Within r2SCAN+rVV10, PtRb₂Cl₄F₂ (space group I4/mmm) is found to have an energy above hull of 43 meV/atom, a cohesive energy of 3.45 eV/atom, a density of 4.20 g/cm³ and a formation energy with spin-orbit coupling of -1.812 eV/atom.

the (0 0 1) NbTi₂Cl₃ surface (space group C2/m) was studied in r2SCAN+D4, where its surface energy equals 0.11 J/m2.

Within DFT-HSE06, CuRuCoTi (space group F4̄3m) is found to have a volume of 13.4 Å³/atom.

When C11H6ClMnO4S (P-1) is measured, the volume is 12.90 Å³/atom (133 K, diffraction). C₁₁H₆ClMnO₄S (space group P1̄) was studied in r2SCAN+rVV10, where its volume equals 12.3 Å³/atom.